Simulation summary

PET-OMat-S (machine-learned potential) gives CdZnSe2 in P-4m2 (at 2 GPa) an isotropic average of the lattice thermal conductivity tensor at 300 K of 7.141 W/m·K, a lattice thermal conductivity perpendicular to the c axis at 300 K of 7.387 W/m·K, a κ_L along the c axis at 300 K of 6.650 W/m·K and an average lattice thermal conductivity of the isotopically pure crystal at 300 K of 7.318 W/m·K. In experiments on MgAl2O4 (Fd-3m), the thermal conductivity is 14.6 W/(m K) (spinel, 300 K). DFT-PBEsol predicts that MgAl2O4 spinel has an isotropic average of the lattice thermal conductivity tensor at 300 K of 34.38 W/m·K and an average lattice thermal conductivity of the isotopically pure crystal at 300 K of 34.80 W/m·K. PET-MAD-S 1.6+D3(BJ) (machine-learned potential) gives GaAl2P3 in P3m1 an isotropic average of the lattice thermal conductivity tensor at 300 K of 53.37 W/m·K, a lattice thermal conductivity perpendicular to the c axis at 300 K of 60.47 W/m·K, a κ_L along the c axis at 300 K of 39.17 W/m·K and an average lattice thermal conductivity of the isotopically pure crystal at 300 K of 54.71 W/m·K. Experimentally, PbSe (Fm-3m) has a thermal conductivity of 1.7 W/(m K) (cubic, single crystal, 300 K). DFT-PBEsol gives rock-salt PbSe in Fm-3m an isotropic average of the lattice thermal conductivity tensor at 300 K of 1.996 W/m·K and an average lattice thermal conductivity of the isotopically pure crystal at 300 K of 2.007 W/m·K. As measured, GaN (phase not stated) has a thermal conductivity of 2.1 W/(cm K) (298 K, high-quality single crystal). DFT-PBEsol predicts that cubic GaN has an isotropic average of the lattice thermal conductivity tensor at 300 K of 201.8 W/m·K and an average lattice thermal conductivity of the isotopically pure crystal at 300 K of 282.0 W/m·K. As measured, ZnS (F-43m) at ambient pressure has a thermal conductivity of 27 W/(m K) (300 K). DFT-PBEsol gives sphalerite (ZnS) (at 4.5 GPa) an isotropic average of the lattice thermal conductivity tensor at 300 K of 45.32 W/m·K and an average lattice thermal conductivity of the isotopically pure crystal at 300 K of 54.76 W/m·K. PET-OMat-S (machine-learned potential) predicts that MgZn2O3 in No. 139 (-0.75% uniaxial strain along [001]) has an isotropic average of the lattice thermal conductivity tensor at 300 K of 8.606 W/m·K, a lattice thermal conductivity perpendicular to the c axis at 300 K of 9.019 W/m·K and an average lattice thermal conductivity of the isotopically pure crystal at 300 K of 8.691 W/m·K. When unstrained CaZn2P2 (P-3m1) is measured, the thermal conductivity is 3.3 W/(m K) (295 K, experimental lattice thermal conductivity). PET-OMat-S (machine-learned potential) gives CaZn2P2 in No. 164 (-2% uniaxial strain along [0001]) an isotropic average of the lattice thermal conductivity tensor at 300 K of 5.699 W/m·K, a lattice thermal conductivity perpendicular to the c axis at 300 K of 6.087 W/m·K, a κ_L along the c axis at 300 K of 4.924 W/m·K and an average lattice thermal conductivity of the isotopically pure crystal at 300 K of 5.874 W/m·K. In the lab, unstrained AlP (F-43m) shows a thermal conductivity of 0.9 W/(cm K) (300 K). In the lab, unstrained AlP (cubic, F-43m) shows a thermal conductivity of 92 W/(m K). In the lab, unstrained AlP (zincblende, F-43m) shows a thermal conductivity of 0.9 W/(cm K), or 90 W/(m K). PET-OMAD-S (machine-learned potential) gives zinc-blende AlP in No. 216 (-2% uniaxial strain along [001]) an isotropic average of the lattice thermal conductivity tensor at 300 K of 85.79 W/m·K, a lattice thermal conductivity perpendicular to the c axis at 300 K of 87.27 W/m·K, a κ_L along the c axis at 300 K of 82.82 W/m·K and an average lattice thermal conductivity of the isotopically pure crystal at 300 K of 85.79 W/m·K. DFT-PBEsol predicts that LiZnP in F-43m (-1.5% uniaxial strain along [001]) (remark: doubtful) has an isotropic average of the lattice thermal conductivity tensor at 300 K of 10.17 W/m·K, a κ_L along the c axis at 300 K of 10.11 W/m·K and an average lattice thermal conductivity of the isotopically pure crystal at 300 K of 10.39 W/m·K. Measurements on LiF (Fm-3m) at ambient pressure find a thermal conductivity of 10 W/(m K) (single crystal, 273 K). DFT-PBEsol predicts that LiF (at 3 GPa) has an isotropic average of the lattice thermal conductivity tensor at 300 K of 18.75 W/m·K and an average lattice thermal conductivity of the isotopically pure crystal at 300 K of 18.91 W/m·K. DFT-PBEsol predicts that antifluorite Li2S (remark: doubtful) has an isotropic average of the lattice thermal conductivity tensor at 300 K of 13.46 W/m·K and an average lattice thermal conductivity of the isotopically pure crystal at 300 K of 14.03 W/m·K.